Calculations on TiNbB4 (P6/mmm) with DFT-PBEsol yield a bulk modulus of 285 GPa.

With DFT (r2SCAN), we obtain for LaScIn6 (P4/mmm) a bulk modulus of 59 GPa.

With DFT (r2SCAN), we obtain for Ca2Pd6P (No. 12) a bulk modulus of 117 GPa.

With DFT (r2SCAN), we obtain for ordered In4.5Ga0.5Bi (No. 123) a bulk modulus of 41 GPa.

With DFT (r2SCAN), we obtain for Ti2VS4 (No. 12) a bulk modulus of 81 GPa.

In the lab, SiC (F-43m) shows a bulk modulus of 224 GPa (β (cubic)). Calculations on 3C-SiC (F-43m) with AFQMC yield a bulk modulus of 227 GPa.

With DFT (r2SCAN), we obtain for Sr7Ni (No. 15) a bulk modulus of 13 GPa.

Experimentally, VB2 (P6/mmm) has a bulk modulus of 262 GPa (high-pressure X-ray diffraction). Calculations on AlB2-type VB2 (No. 191) with rev-vdW-DF2 yield a bulk modulus of 288 GPa.

Calculations on Be2VBO6 (No. 5) with DFT (r2SCAN) yield a bulk modulus of 133 GPa.

With EAM (force field), we obtain for Mo2Ni7 (No. 12) (remark: doubtful: it relaxed to a cell whose proportions differ from the given one's by over 8%) a bulk modulus of 150 GPa.

Calculations on MoCoGa (F-43m) with r²SCAN+rVV10 yield a bulk modulus of 207 GPa.

With DFT-PBEsol, we obtain for Rh10SnPb (No. 12) (remark: doubtful: it relaxed to a cell whose proportions differ from the given one's by over 8%) a bulk modulus of 241 GPa.

With DFT (r2SCAN), we obtain for Mg4PdGa3 (No. 25) a bulk modulus of 61 GPa.

Calculations on Li2Ge2Te3 (No. 12) with PET-MAD-S 1.6 (machine-learned potential) yield a bulk modulus of 22 GPa.

With DFT (r2SCAN), we obtain for FeTe2 (No. 205) a bulk modulus of 36 GPa.

Calculations on Ta2Mn (I4/mmm) with DFT-PBEsol yield a bulk modulus of 241 GPa.